DFT results

MoNbPtTi [F-43m, no. 216] was studied in SevenNet-l3i5 (machine-learned potential), where its formation energy per atom equals -0.52 eV atom⁻¹.
Br6CuIrRb [C2, no. 5] was studied in r2SCAN+rVV10, where its E_hull equals 66 meV/atom, its atomisation energy per atom equals 3.08 eV atom⁻¹, its ρ equals 4.82 g/cc and its energy of formation including the spin-orbit interaction equals -0.701 eV atom⁻¹.
Within HISS, the (110) surface of Mo5Pt4 [I4/mmm] (5.9 Å film) is found to have an electronic DOS in a window of about ±0.2 eV centered on the Fermi energy of 0.565 states/eV per atom.
Cl8TlV2 [C2/m, no. 12] was studied in r2SCAN+U+rVV10, where its bandgap calculated with spin–orbit coupling (SOC) equals 0.00 eV.
LaSc4Y [Cmcm, no. 63] was studied in DFT-r2SCAN, where its Sc 3d orbital occupancy per atom equals 1.7 and its barycentre of the filled part of the Sc 3d band referenced to the Fermi energy equals -0.80 eV.
Al2Cu4HfZn [R-3m, no. 166] was studied in DFT-r2SCAN, where its DOS at the Fermi level equals 0.38 per eV per atom.
A H dopant on an O site (4-fold site) in ferroelectric orthorhombic O2Zr (6.25% H substitution) was studied in DFT-r2SCAN, where its a-axis length equals 5.281 Å, its length of lattice vector b equals 5.091 Å, its unit cell dimension c equals 5.082 Å, its average distance from the dopant site to its 4 nearest neighbors equals 2.226 Å and its ΔV/V (per-atom volumes) equals -0.197 %.
A Cl dopant on an O site in Mg2O7Te2 [Cm, no. 8] (site multiplicity 4, Wyckoff letter b, coordinates 0.39, 0.19, 0.68) was studied in r2SCAN with HSE06 band edges, where its 0–0 transition energy for electron capture starting from charge state 0 equals 2.29 eV, its structural relaxation energy after a defect of charge 0 captures an electron equals 1.45 eV, its mean phonon energy E_ph for capture of an electron by the 0 charge state equals 51 meV, its classical barrier for electron capture by multiphonon emission at a center of charge 0 equals 0.12 eV, its PL peak position for radiative electron capture by the 0 charge state equals 0.84 eV and its photoluminescence linewidth at room temperature for recombination of a conduction-band electron with the defect in charge state 0 equals 0.74 eV.
Ag3AsF8 [C222, no. 21] was studied in r2SCAN+rVV10, where its energy spacing of the two uppermost valence bands equals 0.22 eV.
Within DFT-r2SCAN, KO7P2Sc [P21/c, no. 14] is found to have an average electron effective mass of 24.00 m₀.
K2MgSe4Zn2 [C2/m, no. 12] was studied in DFT-PBEsol, where its static k value equals 14.5.
In experiments on H6K2O6Pd (R-3), the density is 3.18 g/cm³ (X-ray density, X-ray diffraction). H6K2O6Pd [R-3, no. 148] was studied in DFT-r2SCAN, where its E_hull equals 0.0 meV/atom, its atomisation energy per atom equals 3.63 eV atom⁻¹ and its ρ equals 3.20 g/cc.
Within DFT-r2SCAN, Ba5Zn [C2/m, no. 12] is found to have a mean atomic volume of 54.6 Å^3/atom.
Cr8Nb3W [P3m1, no. 156] was studied in DFT-r2SCAN, where its average Bader charge of Nb equals 0.84 e, its average Bader charge of W equals -0.37 e and its average Bader charge of Cr equals -0.27 e.
Within r2SCAN+U, the (10-14) facet of Cr2O12S3 [R-3, no. 148] (top layer O, then CrO2) is found to have a surface energy of 0.82 J/m^2.
ZrPd7Sb2 [I4/mmm] was studied in DFT-r2SCAN, where its interband ε_2 at 3 eV equals 12 and its interband ε_2 at 5 eV equals 7.2.
Cu4O [Cmme] was studied in DFT-r2SCAN, where its total magnetic moment per atom equals 0.00 Bohr magnetons per atom.
Within HSEsol, neutral Fe on the Mn site in Fe4MnSc [F-43m, no. 216] (24-atom supercell) is found to have an electronic DOS in a window of about ±0.4 eV centered on the Fermi energy of 0.597 states/eV per atom, a spin polarisation near the Fermi level of -66.27 %, a net spin magnetization integrated over the cell of 53.57 μ_B and a largest atomic spin magnetic moment of 4.034 μ_B.
CuNi3 [I4/mmm, no. 139] was studied in DFT-r2SCAN, where its zz component of the Cu electric-field-gradient tensor in its principal axis system equals 0.32 ×10²¹ V/m², its EFG asymmetry (Cu) equals 0.00, its unsigned quadrupole coupling constant (QCC) of Cu equals 1.68 MHz and its highest-frequency Cu NQR line equals 0.842 MHz.
AmCl2Se2 [C2/m, no. 12] was studied in r2SCAN+rVV10, where its energy of exfoliation equals 10.2 meV Å⁻², its energy per atom required to isolate a layer from the bulk equals 50 meV/atom, its exfoliation energy relative to a lower-energy bulk stacking equals 10.8 meV Å⁻² and its work function W of the 2D sheet equals 5.77 eV.
Within DFT-HSE06, a N dopant on an O site in As2BaO6 [C2/c, no. 15] (8f lattice site located at 0.18, 0.38, 0.04) is found to have a (3+/2+) thermodynamic transition level above the valence band edge of 0.34 eV, a (3+/2+) thermodynamic transition level below the conduction band edge of 4.66 eV, a (0/−) thermodynamic transition level above the valence band edge of 2.23 eV and a (0/−) thermodynamic transition level below the conduction band edge of 2.77 eV.
Ni7O24P6 [C2/m, no. 12] was studied in r2SCAN+U, where its average Bader volume per Ni atom equals 8.3 Å3, its average Bader volume per P atom equals 2.9 Å3 and its average Bader volume per O atom equals 14.0 Å3.
Cr3GeRh4 [I4/mmm, no. 139] was studied in DFT-r2SCAN, where its maximum ρλ over the transport axes equals 23.3 ×10⁻¹⁶ Ω m².
The (110) facet of Ce4Cl3NS3 [Cmc21, no. 36] (top layer S, then 2 Cl, from the bulk band edges) was studied in DFT-r2SCAN, where its surface EA equals 3.66 eV.
CaH4I2O10·4H2O [C2/c, no. 15] was studied in r2SCAN+rVV10, where its minimum hydrogen–oxygen bond distance d_min equals 0.97 Å, its minimum iodine–oxygen bond distance d_min equals 1.78 Å and its minimum calcium–oxygen bond distance d_min equals 2.37 Å.
MnSeTeZn [R3m, no. 160] (absolute temperature 300 K) was studied in r2SCAN+rVV10, where its lattice thermal conductivity (κ_l) along [100] equals 12 W/m-K, its κ_ph ∥ b equals 12 W/m-K and its phonon thermal conductivity parallel to c equals 9.1 W/m-K.
Within DFT-r2SCAN, C2CuGaTa4 [P-6m2, no. 187] is found to have an interband ε_2 at 0.5 eV of 28, an interband ε_2 at 0.75 eV of 39, an interband ε_2 at 1 eV of 59, an interband ε_2 at 1.25 eV of 46, an interband ε_2 at 1.5 eV of 34 and an interband ε_2 at 2 eV of 20.
Within GAM, the (11-20) surface of ScAgGa [P63/mmc] (6.7 Å film) (remark: doubtful: it includes the strain energy of another functional's geometry) is found to have a surface energy of 1.18 J/m^2.
In experiments on NbTe2 (C2/m), the volume is 26.20 Å³/atom (diffraction). Within r2SCAN+rVV10, at 300 K with vibrations, monoclinic NbTe2 [C2/m] is found to have a r2SCAN volume at room temperature including vibrational effects of 27.00 Å^3/atom.
The (110) facet of CaO6V2 [Pmn21, no. 31] was studied in DFT-r2SCAN, where its surface energy equals 0.46 J/m^2.
orthorhombic La3TaO7 (110) with a cubic BaF2 (111) overlayer, lattice match 2 was studied in r2SCAN+rVV10, where its W_sep equals 0.642 J/m^2, its shortest film–substrate distance equals 2.44 Å and its interfacial dipole energy equals -0.541 eV.
Within DFT-HSE06, EuGaO12Rb2Si4 [C2/c, no. 15] is found to have a theoretical electronic band gap of 3.65 eV.